DFT results

DFT-r2SCAN predicts that the Li-Mg-Ir compound LiMg2Ir (Fm-3m) has a convex hull distance ΔE_hull of 0.0 meV per atom, an atomisation energy per atom of 3.38 eV per atom, a density of states at the Fermi level of 0.31 per eV per atom, an unenhanced Sommerfeld coefficient γ of 2.88 mJ/(mol K²), a calculated density of 6.54 g/cm3 and a formation energy per atom including spin-orbit coupling of -0.333 eV per atom.
DFT-r2SCAN gives the Sr-Ca-Mg compound Sr2Ca8Mg (C2/m) a convex hull distance ΔE_hull of 46 meV per atom, an atomisation energy per atom of 1.97 eV per atom, a density of states at the Fermi level of 0.87 per eV per atom, an unenhanced Sommerfeld coefficient γ of 22.4 mJ/(mol K²) and a calculated density of 1.82 g/cm3.
DFT-r2SCAN predicts that the Sc-Hf-Zr compound Sc2Hf2Zr (Cmcm) has a convex hull distance ΔE_hull of 85 meV per atom, an atomisation energy per atom of 5.22 eV per atom, a density of states at the Fermi level of 1.36 per eV per atom, an unenhanced Sommerfeld coefficient γ of 16.05 mJ/(mol K²), a calculated density of 7.59 g/cm3 and a formation energy per atom including spin-orbit coupling of 0.071 eV per atom.
r²SCAN+rVV10 predicts that Pr3AlN (Pm-3m) has a convex hull distance ΔE_hull of 0.0 meV per atom, a density of states at the Fermi level of 0.36 per eV per atom, an unenhanced Sommerfeld coefficient γ of 4.20 mJ/(mol K²) and a calculated density of 6.06 g/cm3.
DFT-r2SCAN predicts that V6IrSi (vanadium iridium silicide) (Pm-3) has a convex hull distance ΔE_hull of 19 meV per atom, an atomisation energy per atom of 5.49 eV per atom, a density of states at the Fermi level of 1.04 per eV per atom, an unenhanced Sommerfeld coefficient γ of 19.68 mJ/(mol K²), a calculated density of 8.31 g/cm3 and a formation energy per atom including spin-orbit coupling of -0.524 eV per atom.
DFT-r2SCAN predicts that the Y-Ni-Ir-Al compound Y2NiIrAl (Imm2) has a convex hull distance ΔE_hull of 3 meV per atom, an atomisation energy per atom of 5.49 eV per atom, a density of states at the Fermi level of 0.74 per eV per atom, an unenhanced Sommerfeld coefficient γ of 8.65 mJ/(mol K²), a calculated density of 7.78 g/cm3 and a formation energy per atom including spin-orbit coupling of -0.760 eV per atom.
DFT-r2SCAN predicts that La2Ir4GaSi3 (lanthanum iridium gallium silicide) (P-4m2) has a convex hull distance ΔE_hull of 21 meV per atom, an atomisation energy per atom of 6.37 eV per atom, a density of states at the Fermi level of 0.58 per eV per atom, an unenhanced Sommerfeld coefficient γ of 13.6 mJ/(mol K²), a calculated density of 11.18 g/cm3 and a formation energy per atom including spin-orbit coupling of -1.040 eV per atom.
DFT-r2SCAN predicts that EuRh2GeSi (I4mm) has a convex hull distance ΔE_hull of 0.0 meV per atom, an atomisation energy per atom of 5.31 eV per atom, a density of states at the Fermi level of 0.51 per eV per atom, an unenhanced Sommerfeld coefficient γ of 6.05 mJ/(mol K²) and a calculated density of 8.60 g/cm3.
r²SCAN+rVV10 gives Tl3PuBr2Cl6 (C2/m) a convex hull distance ΔE_hull of 90 meV per atom, an atomisation energy per atom of 3.22 eV per atom, a density of states at the Fermi level of 0.53 per eV per atom, an unenhanced Sommerfeld coefficient γ of 15.1 mJ/(mol K²), a calculated density of 5.26 g/cm3 and a formation energy per atom including spin-orbit coupling of -1.383 eV per atom.
DFT-r2SCAN predicts that Zr4CoSi (I422) has a convex hull distance ΔE_hull of 57 meV per atom, an atomisation energy per atom of 5.82 eV per atom, a density of states at the Fermi level of 0.68 per eV per atom, an unenhanced Sommerfeld coefficient γ of 9.60 mJ/(mol K²) and a calculated density of 6.57 g/cm3.
DFT-r2SCAN gives the Zn-Al compound Zn3Al7 (C2/m) a convex hull distance ΔE_hull of 42 meV per atom, an atomisation energy per atom of 2.91 eV per atom, a density of states at the Fermi level of 0.35 per eV per atom, an unenhanced Sommerfeld coefficient γ of 8.2 mJ/(mol K²) and a calculated density of 4.09 g/cm3.
DFT-r2SCAN gives Zr2MnGe2 (P4/mbm) a convex hull distance ΔE_hull of 73 meV per atom, an atomisation energy per atom of 5.18 eV per atom, a density of states at the Fermi level of 0.62 per eV per atom, an unenhanced Sommerfeld coefficient γ of 7.35 mJ/(mol K²) and a calculated density of 7.06 g/cm3.
DFT-r2SCAN gives the Y-Pt-Ag compound YPtAg (P-1) a convex hull distance ΔE_hull of 91 meV per atom, an atomisation energy per atom of 5.03 eV per atom, a density of states at the Fermi level of 0.42 per eV per atom, an unenhanced Sommerfeld coefficient γ of 2.97 mJ/(mol K²), a calculated density of 10.61 g/cm3 and a formation energy per atom including spin-orbit coupling of -0.783 eV per atom.
DFT-r2SCAN gives the Ti-Ag-In compound TiAgIn (Cmcm) a convex hull distance ΔE_hull of 19 meV per atom, an atomisation energy per atom of 3.47 eV per atom, a density of states at the Fermi level of 0.42 per eV per atom, an unenhanced Sommerfeld coefficient γ of 2.94 mJ/(mol K²) and a calculated density of 8.00 g/cm3.
DFT-r2SCAN gives the V-Sn compound V8Sn (I4/mmm) a convex hull distance ΔE_hull of 32 meV per atom, an atomisation energy per atom of 4.55 eV per atom, a density of states at the Fermi level of 1.00 per eV per atom, an unenhanced Sommerfeld coefficient γ of 21.24 mJ/(mol K²), a calculated density of 6.82 g/cm3 and a formation energy per atom including spin-orbit coupling of -0.033 eV per atom.
DFT-r2SCAN gives MnP-type cobalt monoarsenide (CoAs) a convex hull distance ΔE_hull of 17 meV per atom, an atomisation energy per atom of 3.99 eV per atom, a density of states at the Fermi level of 0.35 per eV per atom, an unenhanced Sommerfeld coefficient γ of 1.66 mJ/(mol K²) and a calculated density of 8.42 g/cm3. Experimentally, it has a Sommerfeld coefficient of 6.84 mJ/(mol K²) (from 4.5 to 7 K, from the heat capacity, on a single crystal) and a density of 8.22 g/cm³ (orthorhombic, 298 K).
DFT-r2SCAN gives CaPb2PtO6 (Cmmm) a convex hull distance ΔE_hull of 43 meV per atom, an atomisation energy per atom of 4.46 eV per atom, a density of states at the Fermi level of 0.13 per eV per atom, an unenhanced Sommerfeld coefficient γ of 3.0 mJ/(mol K²), a calculated density of 8.78 g/cm3 and a formation energy per atom including spin-orbit coupling of -1.367 eV per atom.
DFT-r2SCAN gives the La-Ag-In-Ga compound La2Ag4InGa3 (P-4m2) a convex hull distance ΔE_hull of 59 meV per atom, an atomisation energy per atom of 3.44 eV per atom, a density of states at the Fermi level of 0.62 per eV per atom, an unenhanced Sommerfeld coefficient γ of 14.6 mJ/(mol K²) and a calculated density of 7.82 g/cm3.
r²SCAN+rVV10 predicts that HfNbTe4 (hafnium niobium telluride) (C2/m) has a convex hull distance ΔE_hull of 50 meV per atom, an atomisation energy per atom of 4.63 eV per atom, a density of states at the Fermi level of 0.52 per eV per atom, an unenhanced Sommerfeld coefficient γ of 7.32 mJ/(mol K²), a calculated density of 7.53 g/cm3 and a formation energy per atom including spin-orbit coupling of -0.711 eV per atom.
r²SCAN+rVV10 predicts that LaSnOSe2 (P4/nmm) has a convex hull distance ΔE_hull of 36 meV per atom, an atomisation energy per atom of 5.11 eV per atom, a density of states at the Fermi level of 0.16 per eV per atom, an unenhanced Sommerfeld coefficient γ of 1.95 mJ/(mol K²), a calculated density of 6.07 g/cm3 and a formation energy per atom including spin-orbit coupling of -1.921 eV per atom.
DFT-r2SCAN predicts that the Sc-Ir-Cu-In compound Sc2IrCuIn4 (Amm2) has a convex hull distance ΔE_hull of 51 meV per atom, an atomisation energy per atom of 4.04 eV per atom, a density of states at the Fermi level of 0.39 per eV per atom, an unenhanced Sommerfeld coefficient γ of 7.36 mJ/(mol K²), a calculated density of 8.37 g/cm3 and a formation energy per atom including spin-orbit coupling of -0.460 eV per atom.
DFT-r2SCAN gives CaScRh4 (F-43m) a convex hull distance ΔE_hull of 40 meV per atom, an atomisation energy per atom of 5.22 eV per atom, a density of states at the Fermi level of 0.64 per eV per atom, an unenhanced Sommerfeld coefficient γ of 9.12 mJ/(mol K²) and a calculated density of 8.17 g/cm3.
DFT-r2SCAN gives BaAuGa2Sn (I4mm) a convex hull distance ΔE_hull of 0.0 meV per atom, an atomisation energy per atom of 3.47 eV per atom, a density of states at the Fermi level of 0.40 per eV per atom, an unenhanced Sommerfeld coefficient γ of 4.75 mJ/(mol K²), a calculated density of 7.96 g/cm3 and a formation energy per atom including spin-orbit coupling of -0.601 eV per atom.
DFT-r2SCAN predicts that Sr2Zn3AlGe4 (P-4m2) has a convex hull distance ΔE_hull of 27 meV per atom, an atomisation energy per atom of 3.12 eV per atom, a density of states at the Fermi level of 0.15 per eV per atom, an unenhanced Sommerfeld coefficient γ of 3.6 mJ/(mol K²) and a calculated density of 5.56 g/cm3.
DFT-r2SCAN gives TiPdAg (I4mm) a convex hull distance ΔE_hull of 31 meV per atom, an atomisation energy per atom of 4.22 eV per atom, a density of states at the Fermi level of 0.51 per eV per atom, an unenhanced Sommerfeld coefficient γ of 3.63 mJ/(mol K²) and a calculated density of 9.08 g/cm3.
DFT-r2SCAN predicts that the Ta-Mn-Ru compound TaMnRu2 (Fm-3m) has a convex hull distance ΔE_hull of 0.0 meV per atom, an atomisation energy per atom of 6.34 eV per atom, a density of states at the Fermi level of 0.81 per eV per atom, an unenhanced Sommerfeld coefficient γ of 7.60 mJ/(mol K²), a calculated density of 12.32 g/cm3 and a formation energy per atom including spin-orbit coupling of -0.399 eV per atom.
r²SCAN+U gives BaLa3Mn4O12 (barium lanthanum manganese oxide) (Pmm2) a convex hull distance ΔE_hull of 0.0 meV per atom, a density of states at the Fermi level of 0.09 per eV per atom, an unenhanced Sommerfeld coefficient γ of 4.0 mJ/(mol K²) and a calculated density of 6.68 g/cm3.
DFT-r2SCAN predicts that YAg2Ga (P63/mmc) has a convex hull distance ΔE_hull of 103 meV per atom, an atomisation energy per atom of 3.50 eV per atom, a density of states at the Fermi level of 0.54 per eV per atom, an unenhanced Sommerfeld coefficient γ of 5.12 mJ/(mol K²) and a calculated density of 7.65 g/cm3.
DFT-r2SCAN gives Ca2IrC2 (P-3m1) a convex hull distance ΔE_hull of 0.0 meV per atom, an atomisation energy per atom of 5.67 eV per atom, a density of states at the Fermi level of 0.43 per eV per atom, an unenhanced Sommerfeld coefficient γ of 5.10 mJ/(mol K²), a calculated density of 5.34 g/cm3 and a formation energy per atom including spin-orbit coupling of -0.356 eV per atom.
DFT-r2SCAN gives Sc2CoAgGa4 (Amm2) a convex hull distance ΔE_hull of 84 meV per atom, an atomisation energy per atom of 3.81 eV per atom, a density of states at the Fermi level of 0.42 per eV per atom, an unenhanced Sommerfeld coefficient γ of 7.84 mJ/(mol K²) and a calculated density of 6.76 g/cm3.
DFT-r2SCAN gives the Sc-Ru-Ag compound Sc3RuAg2 (P4/mmm) a convex hull distance ΔE_hull of 5 meV per atom, an atomisation energy per atom of 4.45 eV per atom, a density of states at the Fermi level of 0.59 per eV per atom, an unenhanced Sommerfeld coefficient γ of 8.34 mJ/(mol K²) and a calculated density of 6.70 g/cm3.
DFT-r2SCAN predicts that Sc2Hf2N3 (scandium hafnium nitride) (C2/m) has a convex hull distance ΔE_hull of 90 meV per atom, an atomisation energy per atom of 6.80 eV per atom, a density of states at the Fermi level of 0.33 per eV per atom, an unenhanced Sommerfeld coefficient γ of 5.53 mJ/(mol K²), a calculated density of 8.78 g/cm3 and a formation energy per atom including spin-orbit coupling of -1.775 eV per atom.